{"compound": "Li2YScO4", "space_group": "P2/c", "method": "DFT-HSE06", "calculated electronic band gap [eV]": 6.0}
{"compound": "MgFeMo2O8", "space_group": "P2", "method": "r2SCAN+U", "volumetric mass density [g/cm^3]": 4.94, "energy relative to competing phases [meV per atom]": 44}
{"compound": "HfZrSe2Te2", "space_group": "Pm", "system": "isolated sheet, 1 monolayer", "method": "PBE+D3(BJ)", "cleavage energy [J/m²]": 0.5}
{"compound": "Hf2N2S", "space_group": "P-3m1", "method": "DFT-r2SCAN", "volumetric mass density [g/cm^3]": 9.74, "energy relative to competing phases [meV per atom]": 15, "atomization energy per atom [eV atom⁻¹]": 7.07}
{"compound": "CaSn(BO3)2", "space_group": "R-3", "method": "r2SCAN+U, scaled to measurement", "Mn²⁺ emission energy (r2SCAN+U) [eV]": 2.30}
{"compound": "BiI2Cl", "space_group": "Immm", "method": "an optimally tuned hybrid with spin-orbit coupling", "calculated electronic band gap [eV]": 2.1}
{"compound": "TaGeSi", "space_group": "P4/nmm", "method": "DFT-PBEsol", "(ρλ)_c [10⁻¹⁶ Ω m²]": 17.03}
{"compound": "sinoite (disilicon dinitride oxide)", "system": "at a pressure of 8 GPa", "method": "PET-OMAD-S (machine-learned potential)", "B0 [GPa]": 81}
{"compound": "palmierite-type Rb2PbMo2O8", "method": "DFT-r2SCAN", "mean atomic volume [Å³ per atom]": 18}
{"compound": "ZrTi2Ru", "space_group": "P4/nmm", "method": "the learned potential PET-MAD, at its own relaxed structure and not DFT's", "equilibrium volume predicted by a machine-learned interatomic potential [Å³ per atom]": 17.52, "MLIP formation energy (MLIP-relaxed structures) [eV atom⁻¹]": -0.442, "MLIP energy above competing phases (MLIP-relaxed structures) [meV per atom]": 14}
{"compound": "HfZnP2", "space_group": "P3m1", "method": "DFT-HSE06", "total magnetic moment per atom [μ_B/atom]": 0.0}
{"compound": "Eu2LuBe2Si4", "space_group": "Amm2", "method": "DFT-r2SCAN", "volumetric mass density [g/cm^3]": 6.01, "atomization energy per atom [eV atom⁻¹]": 4.45, "DOS at the Fermi level [per eV per atom]": 0.53}
{"compound": "TiWN", "space_group": "I41md", "method": "PET-OMat-S (machine-learned potential)", "remark": "without LO-TO splitting", "highest Γ-point phonon frequency [1/cm]": 628}
{"compound": "Li2Lu2Cu2P3", "space_group": "P-3m1", "method": "DFT-r2SCAN", "ΔEf [eV atom⁻¹]": -1.0}
{"compound": "CoNiSi4", "space_group": "P4/mmm", "system": "germanium atom occupying a silicon lattice site, -1% biaxial strain in the (001) plane, 1/16 doping", "method": "PET-OMat-S (machine-learned potential)", "energy of substitution [eV]": 0.6}
{"compound": "rubidium tetrafluorozincate (Rb2ZnF4)", "space_group": "Pnma", "method": "r2SCAN+rVV10", "volumetric mass density [g/cm^3]": 4.06, "energy relative to competing phases [meV per atom]": 83, "atomization energy per atom [eV atom⁻¹]": 3.80}
{"compound": "TiAg2Al", "space_group": "P4mm", "method": "EAM (force field)", "lowest zone-centre optic mode frequency (negative when imaginary) [1/cm]": 80.57}
{"compound": "AgAlSiSe4", "space_group": "I-4", "method": "DFT-r2SCAN", "volumetric mass density [g/cm^3]": 4.45, "energy relative to competing phases [meV per atom]": 10, "atomization energy per atom [eV atom⁻¹]": 3.67}
{"compound": "C2O2N2S2", "space_group": "C2/c", "method": "an optimally tuned hybrid", "calculated electronic band gap [eV]": 3.2}
{"compound": "α-gallium(III) oxide", "system": "at a pressure of 12 GPa", "method": "PET-OMAD-S (machine-learned potential)", "mean atomic volume [Å³ per atom]": 9, "measured": "Ga2O3 (C2/m) at ambient pressure: volume 10.44 Å³/atom (273 K, diffraction)"}
{"compound": "CaFe2PdO6", "space_group": "C2/c", "method": "DFT-r2SCAN", "maximum atomic magnetic moment μ_max [μ_B]": 3.41, "Js [T]": 0.00, "energy by which FM order is favored over the best competing order [meV per magnetic atom]": -325}
{"compound": "NaW2O6", "space_group": "I4/mmm", "method": "DFT-r2SCAN", "energy relative to competing phases [meV per atom]": -3, "DOS at the Fermi level [per eV per atom]": 0.15}
{"compound": "B2 rhodium aluminide", "space_group": "Pm-3m", "method": "PET-OMAD-S (machine-learned potential)", "isotropic shear modulus μ (Hill approximation) [GPa]": 99.11, "VRH Young's modulus [GPa]": 253.3, "C11 [GPa]": 299.4, "C12 [GPa]": 135.8, "C44 [GPa]": 112.7, "VRH Poisson's ratio": 0.278}
{"compound": "GaAlO3", "space_group": "R3m", "system": "(0001) biaxial strain, ε = +1.5%", "method": "rev-vdW-DF2", "remark": "without LO-TO splitting", "highest Γ-point phonon frequency [1/cm]": 717}
{"compound": "PbZrS3", "space_group": "Pnma", "method": "DFT-PBEsol", "high-frequency relative permittivity": 10.13, "wavenumber of the lowest optical phonon at the Γ point [1/cm]": 25, "highest optical phonon frequency for q → 0 including the nonanalytic term [1/cm]": 337, "mean wavenumber of the polar vibrational modes [1/cm]": 83}
{"compound": "MnCuZn2Sb2", "space_group": "P-4m2", "method": "DFT-r2SCAN", "B0 [GPa]": 72}
{"compound": "MnNi3CuZn", "space_group": "C2", "method": "DFT-r2SCAN", "volumetric mass density [g/cm^3]": 8.62, "energy relative to competing phases [meV per atom]": 102, "atomization energy per atom [eV atom⁻¹]": 3.86, "DOS at the Fermi level [per eV per atom]": 0.60}
{"compound": "A15 Ti3Hg", "space_group": "Pm-3n", "method": "PBEsol with the coupling to phonons", "Sommerfeld coefficient [mJ/(mol K²)]": 12.10}
{"compound": "Li2Be3GeN4", "space_group": "P-3m1", "method": "DFT-r2SCAN", "volumetric mass density [g/cm^3]": 3.30, "energy relative to competing phases [meV per atom]": 6, "atomization energy per atom [eV atom⁻¹]": 4.66}
{"compound": "ScNi3Be2", "space_group": "P6/mmm", "method": "DFT-r2SCAN", "volumetric mass density [g/cm^3]": 5.83, "atomization energy per atom [eV atom⁻¹]": 4.72, "DOS at the Fermi level [per eV per atom]": 0.42}
{"compound": "Nb2Pb15Se3", "space_group": "P-6m2", "method": "DFT-r2SCAN", "volumetric mass density [g/cm^3]": 10.28, "energy relative to competing phases [meV per atom]": 28, "atomization energy per atom [eV atom⁻¹]": 3.37, "DOS at the Fermi level [per eV per atom]": 0.48}
{"compound": "Cd2Zn2S3Te", "space_group": "Pm", "method": "DFT-PBE", "ΔEf [eV atom⁻¹]": -0.6}